Calculated properties

formula & space group & system & functional & remark & result & lab value \\
\hline
Y4Zr3O12 & P-1 & at 600 K & r2SCAN & - & median free path (heat carriers) 24 nm; median speed (heat carriers) 3.6 km/s; median lifetime (heat carriers) 4.7 ps & - \\
gold indium zirconium telluride AuInZrTe$_3$ & P2$_1$/m & - & r²SCAN+rVV10 & - & theoretical least direct gap with spin-orbit coupling 0.19 eV & - \\
La-Zn-Sn compound La$_2$ZnSn & Fm$\bar{3}$m & - & r2SCAN & - & mean Bader basin volume (La) 25.6 Å³; mean Bader basin volume (Zn) 26.9 Å³; mean Bader basin volume (Sn) 37.5 Å³ & - \\
Ag$_3$TaI$_2$F$_6$ & C2/m & - & r2SCAN & - & electron mass (at 22° from the normal to the ab plane) 0.41 m_e; electron mass (along b) 0.49 m_e; electron mass (at 3° from [10−1]) 0.62 m_e & - \\
ordered LiTa$_{0.75}$Nb$_{0.25}$O$_3$ & R3 & W incorporated on the Ta sublattice (W$_{Ta}$), site 3a at 0 0 0.39 & HSE06 & - & transition level above valence band (+1/0) 4.12 eV; transition level below conduction band (+1/0) 1.06 eV; transition level above valence band (0/-1) 4.35 eV; transition level below conduction band (0/-1) 0.83 eV; transition level above valence band (-1/-2) 4.55 eV; transition level below conduction band (-1/-2) 0.63 eV & - \\
FeGe(OH)$_6$ & P1 & - & HSEsol & - & bulk modulus 93 GPa & FeGe(OH)6 (tetragonal stottite, P42/n): bulk modulus 78.4 GPa (single crystal, 300 K, high-pressure single-crystal X-ray diffraction) \\
sodium cadmium antimonide NaCdSb & Pbca & - & G0W0 with spin-orbit coupling & - & theoretical band gap 0.20 eV & - \\
Mg-Hf-Al compound MgHf$_2$Al$_3$ & P6$_3$/mmc & - & r2SCAN & - & unscreened plasma energy of free electrons 3.04 eV; lowest plasmon 15.46 eV; sunlight absorbed by an opaque piece 43 %; daylight through a 10 nm film 17 %; width of hyperbolic range 0.00 eV; mean interband ε2 from 800 to 2500 nm 34 & - \\
Ga$_5$P$_3$Se$_3$ & Pmm2 & Mg incorporated on the Ga sublattice (Mg$_{Ga}$), site 2g at 0 0.34 0.01 & r²SCAN with HSE06 band edges & further charges may be stable & zero phonon line (electron capture at charge 0) 1.05 eV; relaxation energy (electron capture at charge 0) 0.35 eV; mean phonon energy (electron capture at charge 0) 22 meV; lower bound on the Huang Rhys factor (electron capture at charge 0) 15.7; classical barrier to nonradiative capture (electron capture at charge 0) 0.35 eV; emission peak if radiative (electron capture at charge 0) 0.70 eV & - \\
Sr$_2$Pd$_6$BP & R$\bar{3}$m & - & r2SCAN & - & unscreened plasma energy of free electrons 2.87 eV; least unscreened plasma energy over polarisations 2.65 eV; lowest plasmon 11.67 eV; plasmonic quality −ε1/ε2 at 633 nm 0.01; sunlight absorbed by an opaque piece 46 %; daylight through a 10 nm film 35 % & - \\
Ba$_2$Mn(OH)$_6$ & P2$_1$/c & - & r²SCAN+U & - & vibrational free energy (50 K) 149 meV/atom; vibrational free energy (100 K) 147 meV/atom; vibrational free energy (200 K) 137 meV/atom; vibrational free energy (298 K) 120 meV/atom; vibrational free energy (600 K) 38 meV/atom; vibrational free energy (1000 K) -119 meV/atom & - \\
Hf2SnP & P63/mmc & - & r2SCAN & - & permittivity at 633 nm (ε1) 3.3; permittivity at 633 nm (ε2) 20 & - \\
potassium calcium copper chloride KCaCuCl$_4$ & P2$_1$/m & - & r²SCAN+rVV10 shifted to the HSE06 gap & - & refractive index at long wavelengths 1.73; electronic permittivity 2.98; refractive index at 589 nm 1.75; birefringence at long wavelengths 0.046; birefringence at 589 nm 0.050; Abbe number 41 & - \\
barium zinc oxide Ba$_2$ZnO$_3$ & P$\bar{3}$m1 & - & SevenNet-0+D3(BJ) (machine-learned potential) & doubtful: the cell is unstable against strain in DFT & elastic constant C11 -24.80 GPa; elastic constant C12 190.6 GPa; elastic constant C13 60.89 GPa; elastic constant C33 143.4 GPa; elastic constant C44 22.38 GPa & - \\
francium lead fluoride Fr$_2$PbF$_8$ & C2/m & - & r²SCAN shifted to the HSE06 gap & - & refractive index at long wavelengths 1.37; electronic permittivity 1.88; refractive index at 589 nm 1.38; birefringence at long wavelengths 0.034; birefringence at 589 nm 0.035; Abbe number 64 & - \\
titanium tin sulfide Ti$_3$Sn$_5$S$_{12}$ & Pm & (001)-oriented surface, top layer S, then Sn, from the bulk band edges & r²SCAN+rVV10 & - & surface electron affinity 4.98 eV & - \\
Sc$_4$BiAsTe$_2$ & P2/m & - & r2SCAN & - & bulk modulus 70 GPa & - \\
lead tantalum niobium oxide PbTaNbO$_6$ & P1 & - & HSE06 & - & lattice constant a 3.856 Å; lattice constant b 5.367 Å; lattice constant c 7.455 Å; density 7.138 g/cm³; mean distance to the nearest neighbour 1.935 Å & - \\
chromium zinc nitride Cr$_3$Zn$_2$N & P4$_1$32 & - & r2SCAN & - & magnetic moment 0.50 μB per atom & - \\
Fe2USi2 & I4/mmm & - & r2SCAN & - & shear modulus 36.7 GPa; Young's modulus 100 GPa; Poisson ratio 0.36; density 8.63 g/cm³; hydrostatic bulk modulus 123 GPa; universal anisotropy index 8.9 & - \\
Cu-Zn-Ga compound CuZn$_2$Ga & P4/mmm & - & r2SCAN & - & formation energy 0.01 eV per atom & - \\
3R-LaCuO$_2$ & - & - & Boltzmann equation in the hybrid HSE06 & - & share of the lattice thermal conductivity that is tunnelling between modes at 300 K by the Boltzmann equation in HSE06 1.00 %; ratio of the best direction's lattice thermal conductivity to the worst's at 300 K by the Boltzmann equation in HSE06 1.69; lattice thermal conductivity in its worst direction at 300 K by the Boltzmann equation in HSE06 14.33 W/(m K); mean width of the phonons, as a share of their frequency, at 300 K by the Boltzmann equation in HSE06 2.70 %; mean lattice thermal conductivity at 300 K by the Boltzmann equation in HSE06 17.64 W/(m K); mean lattice thermal conductivity in HSE06 at 300 K in grains of 20 nm 3.73 W/(m K) & - \\
Sb$_3$InSe$_2$S$_2$Te$_2$ & Cm & on the lattice of Sb3GaSe2S2Te2 & r²SCAN+D3(BJ) & - & lowest optical phonon at the zone centre (negative if imaginary) 38.91 cm⁻¹ & - \\
Mg$_2$Ge$_3$O$_8$ & C2/m & - & r2SCAN & - & volume 10.3 Å³ per atom & - \\
Li3InAl2S6 & I-4 & on the lattice of Li3InAl2Se6 & r2SCAN & - & theoretical smallest direct gap 3.238 eV & - \\
Hf-Ni-Pt compound HfNiPt$_6$ & P4/mmm & - & r2SCAN & - & states at Fermi level with spin-orbit coupling 0.95 per eV per atom; cohesive energy with spin-orbit coupling 5.78 eV/atom & - \\
copper mercury oxide Cu$_2$HgO$_4$ & I4$_1$/a & - & r2SCAN & - & electrons per atom (filled shells, Cu 3d) 9.0; band centre from the valence band top (filled shells, Cu 3d) -3.25 eV; electrons per atom (filled shells, Hg 5d) 9.9; band centre from the valence band top (filled shells, Hg 5d) -4.94 eV; electrons per atom (filled shells, O 2p) 5.0; band centre from the valence band top (filled shells, O 2p) -3.27 eV & - \\
barium hafnium titanium oxide Ba$_3$HfTi$_2$O$_9$ & P$\bar{3}$m1 & - & r2SCAN & - & density 6.90 g/cm³; energy above competing phases 8 meV/atom; cohesive energy 6.64 eV/atom & - \\
FeB-type hafnium monosilicide & - & - & PBEsol & - & density of states within about 0.2 eV of the Fermi level 0.223 states/eV per atom; shear modulus (Hill average) 101.4 GPa; Young's modulus (Hill average) 251.8 GPa; Poisson's ratio (Hill average) 0.242; longitudinal speed of sound in a polycrystal 5.380 km/s; transverse speed of sound in a polycrystal 3.140 km/s & - \\
strontium manganese niobium oxide Sr$_2$MnNbO$_6$ & I4/m & - & r²SCAN + spin-orbit coupling & - & orbital moments (spins along c, Mn) -0.026 μB; orbital moments (spins along [4 −1 0], Mn) -0.005 μB & - \\
Pd-Au-In compound Pd$_4$Au$_4$In & I4/mmm & - & r2SCAN & - & states at Fermi level with spin-orbit coupling 0.35 per eV per atom & - \\
Ag(111)/α-silicon nitride-structured Si$_3$N$_4$(0001) interface & - & - & r²SCAN+rVV10 with HSE06 band edges & - & electron barrier 4.11 eV & - \\